Task: estimate the LDA result for CS2 (space group R-3c) (at 4 GPa).
Answer: lowest optical phonon at the zone centre (negative if imaginary) 27.83 cm⁻¹

In experiments on Zr (P63/mmc), the C33 is 166 GPa (experimental value quoted from Landolt-Börnstein), the C44 is 32 GPa (single crystal, ultrasonic) and the C66 is 35.5 GPa (α, single crystal).
Q: What does vdW-DF-cx give for α-Zr (space group P63/mmc)?
A: The elastic constant C33 is 174 GPa, the elastic constant C44 is 22.7 GPa and the elastic constant C66 is 40.9 GPa.

Q: What does r2SCAN give for Nd5 O12 Tc2 (space group C2/m)?
A: The electron density of states mass is 7.7 m_e, the effective density of conduction states at 300 K is 5.4e+20 per cm³, the distance to the next conduction band of its spin is 1.00 eV, the hole mass is 9.4 m_e, the hole density of states mass is 7.9 m_e and the effective density of valence states at 300 K is 5.6e+20 per cm³.

Q: What does r2SCAN+rVV10 give for Bi1 Sb5 Y6 (space group C2/m)?
A: The mean Bader charge (Y) is 1.73 e, the mean Bader charge (Bi) is -1.65 e and the mean Bader charge (Sb) is -1.75 e.

Q: What does r2SCAN give for Al1 Ir2 Si1 Sr2 (space group P4mm)?
A: The permittivity at 633 nm (ε1) is 1.3 and the permittivity at 633 nm (ε2) is 12.

Q: What does r2SCAN give for Ca2 La1 O6 Sb1 (space group P21/c)?
A: The strongest infrared line is 342 cm-1, the strongest infrared line's intensity is 1005 km/mol, the total infrared intensity is 8164 km/mol and the highest polar longitudinal frequency is 702 cm-1.

Task: estimate the r2SCAN result for HoPtIn (space group P-62m).
Answer: mean Bader basin volume (Ho) 16.1 Å³, mean Bader basin volume (Pt) 27.0 Å³ and mean Bader basin volume (In) 20.8 Å³

Q: What does r2SCAN give for Cu2 Ga1 O4 Sc1 (space group P-3m1)?
A: The hole mass (in the ab plane) is 1.9 m_e and the hole mass (along c) is 7.1 m_e.

Q: What does r2SCAN+DMFT at 600 K give for Cu5 Fe1 O13 Rh6 (space group P-6m2) (double counting: following, kelvin: 600)?
A: The magnetic ions' share of the states at the poorer edge of the gap by DMFT, taken as 0 if there is no gap or a wide band sets it is 1 %.

Measurements on YPO4 (I41/amd) find a band gap of 8.1 eV.
Q: What does r2SCAN give for xenotime yttrium(III) phosphate?
A: The theoretical band gap is 6.6 eV.

Task: estimate the r2SCAN+rVV10 result for C3H8BrNPd (space group P21/c).
Answer: electrons per atom (filled shells, C 2p) 3.0, band centre from the valence band top (filled shells, C 2p) -4.47 eV, electrons per atom (filled shells, Br 4p) 5.6 and band centre from the valence band top (filled shells, Br 4p) -1.36 eV

Q: What does HSE06 give for Pd3 W1 (space group I4/mmm) (uniaxial strain ε = -1% along [110])?
A: The theoretical band gap is 0.0 eV.

Task: estimate the r2SCAN+rVV10 result for BiAuCl6 (space group P-1).
Answer: theoretical least direct gap with spin-orbit coupling 1.85 eV

Task: estimate the r2SCAN+U result for Ti3O5 (space group P1).
Answer: electrons per atom (filled shells, Ti 3d) 2.0, band centre from the valence band top (filled shells, Ti 3d) -4.51 eV, electrons per atom (filled shells, O 2p) 5.0 and band centre from the valence band top (filled shells, O 2p) -5.41 eV

Task: estimate the r2SCAN result for As3 S2 Sc6 Te1 (space group C2/m).
Answer: field gradient Vzz (Te) 2.84 ×10²¹ V/m², field gradient's asymmetry (Te) 0.10, field gradient Vzz (S) 0.57 ×10²¹ V/m², field gradient's asymmetry (S) 0.53, quadrupole coupling size (S) 0.956 MHz and highest NQR line (S) 0.500 MHz

Task: estimate the r2SCAN result for Al1 Cr2 (space group P-3m1).
Answer: electrons per atom (filled shells, Cr 3d) 5.1, band centre from the Fermi level (filled shells, Cr 3d) -2.53 eV, electrons per atom (filled shells, Al 3p) 2.5 and band centre from the Fermi level (filled shells, Al 3p) -3.84 eV

Q: What does r2SCAN give for Pt5PbSi (space group P4/mmm)?
A: The shear modulus is 59.3 GPa, the Young's modulus is 162 GPa, the Poisson ratio is 0.36, the density is 17.5 g/cm³, the hydrostatic bulk modulus is 198 GPa and the universal anisotropy index is 1.1.

Task: estimate the r2SCAN result for Rh2 Si1 (space group I4/mcm).
Answer: net moment 0.0 μB per atom

Task: estimate the r2SCAN result for Au2 Pt1 Sn8 (space group C2/m).
Answer: elastic constant (C44) 34.7 GPa, elastic constant (C55) 28.9 GPa, elastic constant (C66) 17.1 GPa, elastic constant (C15) -20.4 GPa, elastic constant (C25) 8.8 GPa and elastic constant (C35) 3.2 GPa

Q: What does rVV10, Reuss's bound, as under hydrostatic pressure give for BaV2O6·H2O (space group P212121)?
A: The bulk modulus is 33 GPa.

Task: estimate the r2SCAN result for Ba1 O3 Sr2 (space group Immm) (at a temperature of 300 K).
Answer: frequency below which heat is carried (50%) 48 cm-1 and frequency below which heat is carried (90%) 184 cm-1

Q: What does r2SCAN give for Ca4 Mg1 O5 (space group I4/m)?
A: The lowest optical phonon at the zone centre (negative if imaginary) is -96.44 cm⁻¹.

Q: What does r2SCAN give for Ge1 Sc5 Se5 (space group C2/m)?
A: The interband ε2 (3 eV) is 8.8 and the interband ε2 (5 eV) is 7.3.

Q: What does PBEsol give for ordered Sn0.125Ge0.25Si0.625 (space group Pmm2)?
A: The lowest optical phonon at the zone centre (negative if imaginary) is 65.98 cm⁻¹.